First-principles data

crystal  symmetry  system  method  remark  result  measured
ScPd6Tl  P4/mmm  -  r2SCAN  -  real part of the dielectric constant at a wavelength of 633 nm -1.0; optical dielectric constant (imaginary part, 633 nm) 25  -
NiPt2Cu  P4/mmm  -  r2SCAN  -  ΔEf -0.13 eV atom⁻¹  -
Nb2Rh2GaSb  I-42d  -  r2SCAN + spin-orbit coupling  The undoped crystal's own electrons and holes change the coefficient by 10 μV/K or more up to 10¹⁸ per cm³ at 600 K and up to 10¹⁹ at 900 K, and the second set's often at heavier doping and lower temperature too. Those values, of which some even have their sign reversed, hang on the gap, and on giving electrons and holes the same relaxation time. HSE06 gives these bands a gap of 0.91 eV  intrinsic electrical conductivity divided by the relaxation time at room temperature 8.6e-05 ×10¹⁸ per Ω m s; intrinsic electrical conductivity divided by the relaxation time at 600 K 0.040 ×10¹⁸ per Ω m s; intrinsic electrical conductivity divided by the relaxation time at 900 K 0.42 ×10¹⁸ per Ω m s  -
MnRh12Ir3  P4/mmm  -  r2SCAN  -  manganese 3d density of states at the Fermi energy per eV per manganese atom 0.55; rhodium 4d density of states at the Fermi energy per eV per rhodium atom 1.04; iridium 5d density of states at the Fermi energy per eV per iridium atom 1.06  -
Ba2GeSe4  P2_1/m  point defect Pb_Ge, 1-in-4 replacement  LAK  doubtful: it includes the strain energy of another functional's geometry  substitution energy E_sub 1.22 eV  -
dhcp La  -  -  r2SCAN+D4  -  V/N 36.7 Å³/atom  volume = 37.42 Å³/atom (diffraction)
fluorite CaF2  -  electrons  PBEsol on HSE06 bands  -  high-energy cut-off of the phonon spectrum 59 meV  -
Cs3SbBr7  P4/mbm  -  r2SCAN+rVV10  -  energy above hull (E_hull) 60 meV atom⁻¹; E_coh 2.81 eV atom⁻¹; mass per unit volume 4.18 g/cm^3; formation energy with SOC -1.395 eV atom⁻¹  -
Ti2CN  P4/mmm  -  r2SCAN  -  Vzz(C) -0.03 ×10²¹ V/m²; Vzz(N) -0.16 ×10²¹ V/m²; EFG asymmetry parameter η at the N site 0.00; N quadrupolar coupling constant CQ (absolute value) 0.081 MHz; N NQR frequency ν_NQR (highest line) 0.060 MHz  -
Rb2LiPdF6  I4/mmm  -  r2SCAN  -  energy above hull (E_hull) 13 meV atom⁻¹; E_coh 3.75 eV atom⁻¹; mass per unit volume 4.63 g/cm^3  -
Pr3Si2  P4/mbm  -  r2SCAN  -  V/N 27.2 Å³/atom  -
SrAgP  P6_3/mmc  -  r2SCAN  -  mass per unit volume 5.38 g/cm^3; formation energy with respect to competing phases -56 meV atom⁻¹; E_coh 3.58 eV atom⁻¹  -